First-principles data

| Crystal | Symmetry | Case | Functional | Result | experimental value |
|---|---|---|---|---|---|
| TiMoN | P3m1 | - | r²SCAN | resistivity times mean free path, ρλ (mean over directions) 10.90 10⁻¹⁶ Ω m²; resistivity times mean free path, ρλ (in the basal plane) 11.40 10⁻¹⁶ Ω m²; resistivity times mean free path, ρλ (along c) 10.03 10⁻¹⁶ Ω m²; Poisson's ratio (Hill average) 0.275; longitudinal speed of sound in a polycrystal 7.660 km/s; transverse speed of sound in a polycrystal 4.266 km/s | - |
| BeHgS2 | P-4m2 | - | GGA-PBEsol | volume 19.1 Å³ per atom | - |
| 1T-RhTe2 | P-3m1 | - | r2SCAN+rVV10 | formation energy -0.44 eV per atom | - |
| L12 TaCo3 | Pm-3m | +2% uniaxial strain along [001], other dimensions held | GGA-PBEsol | mean distance to the nearest neighbour 2.538 Å; shortest distance from Ta to its first shell of neighbours 2.538 Å; longest distance from Ta to its first shell of neighbours 2.564 Å | - |
| Zr2InN | P63/mmc | - | GGA-PBEsol | resistivity at 300 K of a square wire 8 nm wide 43.8 μΩ cm | - |
| Mo5Be2B4 | Cmmm | - | r²SCAN | formation energy -0.44 eV per atom | - |
| NaAcTi2O6 | Amm2 | - | r²SCAN | formation energy -3.34 eV per atom | - |
| TiV3C4 | I4/mmm | - | r²SCAN | shear modulus 218 GPa; Young's modulus 530 GPa | - |
| Ra2YInO5 | P4/nmm | - | r²SCAN | density 7.60 g/cm³; energy above competing phases 43 meV/atom; cohesive energy 5.36 eV/atom | - |
| SrSn2As2 | R-3m | - | HSE06 with spin-orbit coupling | calculated band gap 0.00 eV | - |
| α-Ta2C | P-3m1 | - | r²SCAN | magnetic moment 0.00 μB per atom | - |
| Li2AlBO4 | I-4 | - | r2SCAN+U | volume 8.6 Å³ per atom | Li2AlBO4 (P21/c): volume 10.18 Å³/atom (293 K, diffraction) |
| Li5BC2 | C2/m | - | r²SCAN | formation energy -0.09 eV per atom | - |
| Mg2IrH2 | Cmmm | - | r²SCAN | formation energy -0.43 eV per atom | - |
| Cs2PdH4 | P42/mnm | native H interstitial (H_i) | the study of a defect (r2SCAN+rVV10, against HSE06's band edges) | defect's formation energy in mid-gap, under the growth that favours it 1.11 eV | - |
| PtGe2 | Fm-3m | - | r2SCAN with the coupling to phonons | Sommerfeld coefficient γ in r2SCAN 4.31 mJ/(mol K²) | - |
| K3Cu3P2 | R-3m | - | r²SCAN | formation energy -0.42 eV per atom | - |
| Na2BeF4 | Fddd | - | r²SCAN | formation energy -3.25 eV per atom | - |
| NaLi4CuN2 | P6/mmm | - | r²SCAN | density 2.47 g/cm³; energy above competing phases 48 meV/atom; cohesive energy 2.92 eV/atom; states at Fermi level 0.03 per eV per atom | - |
| Heusler LiPd2Ge | - | uniaxial [001] strain of -3% | PBE+SOC | density of states within about 0.2 eV of the Fermi level 0.448 states/eV per atom; mean Fermi velocity 6.954 10⁵ m/s | - |
| Ta3Ni4Rh2Ga3 | I4/mmm | - | r²SCAN | volume 13.6 Å³ per atom | - |
| MnBr2 | I-42d | - | r2SCAN+U+rVV10 | electron effective mass 0.48 electron masses | - |
| NaTlS2 | P63/mmc | - | HSE | calculated least direct gap 1.54 eV | - |
| Ba2CoTcO6 | Fm-3m | - | r2SCAN+U | density 6.67 g/cm³ | - |